DFT results

HfPdCu4 [F-43m] / r2SCAN / shear modulus: 69.3 GPa / Young's modulus: 184 GPa / Poisson ratio: 0.32 / density: 11.2 g/cm³ / hydrostatic bulk modulus: 175 GPa / universal anisotropy index: 0.01
ZrV2Se4 [Cm] / r2SCAN and PBEsol+U / elastic constant (C44): 49.5 GPa / elastic constant (C55): 44.1 GPa / elastic constant (C66): 39.7 GPa / elastic constant (C15): -10.3 GPa / elastic constant (C25): 7.5 GPa / elastic constant (C35): 10.5 GPa
S3Zr [P2_1/m, monoclinic] / r2SCAN+rVV10 / formation energy: -1.44 eV/atom [observed: formation enthalpy -619.8 kJ/mol, or -1.606 eV/atom (powder, assessed value from Chemical Thermodynamics of Zirconium)]
CuMg5Cl12 [C2/m] / HSE06 / sizes of the largest moments within atomic spheres (Cu): 0.69 μB